Simulation summary

Task: estimate the DFT (r2SCAN) result for CaCu2SiSe4 (I222).
Answer: atomic volume 22 Å³ per atom

Task: estimate the DFT (r2SCAN) result for monoclinic PbTh3O7 (P21/m).
Answer: ΔE vs. competing phases 61 meV/atom

Q: What does DFT (r2SCAN) give for La2NiH6 (P3m1)?
A: The ΔE vs. competing phases is 51 meV/atom.

Q: What does DFT (r2SCAN) give for rhombohedral NaBa3SbO6 (R-3c)?
A: The electron effective mass is 0.46 mₑ.

Task: estimate the DFT (PBEsol) result for trigonal palladium ditelluride (P-3m1) ((0001) plane strained biaxially by +0.8%).
Answer: atomic volume 24 Å³ per atom
In the lab, unstrained PdTe2 (P-3m1) shows a volume of 23.90 Å³/atom (113 K, diffraction).

Task: estimate the DFT (r2SCAN) result for orthorhombic BaRh5Ge3 (Cmcm).
Answer: net magnetization 0.0 μB per atom

Q: What does hybrid DFT (HSE06) give for an isolated sheet of ordered Ti0.5Zr0.5Se2 (using the HfZrSe4 cell parameters) (remark: doubtful: the step to a band edge, which was taken from another method's bands, may not hold here)?
A: The computed E_g (direct) is 0.795 eV.

Q: What does r2SCAN+U give for trigonal FeTiOsO6 (P312)?
A: The maximum on-site magnetic moment is 3.96 μB, the magnetization is 0.25 T and the energy of the lowest non-ferromagnetic order relative to the ferromagnetic state is 64 meV per magnetic atom.

Q: What does DFT (r2SCAN) give for tetragonal SmCd3 (I4/mmm)?
A: The atomic volume is 24 Å³ per atom.

Task: estimate the DFT (r2SCAN) result for tetragonal ordered Cs0.5Rb0.5N3 (P4/mcc).
Answer: ΔH_f -0.2 eV atom⁻¹

Task: estimate the hybrid DFT (HSE06) result for NaTlCdF6 (Imm2).
Answer: computed smallest direct band-gap energy E_g,dir 4.34 eV

Q: What does phonons alone in r2SCAN, at 300 K give for α-diplatinum silicide?
A: The electron λ_mfp (300 K, r2SCAN) is 36.0 nm.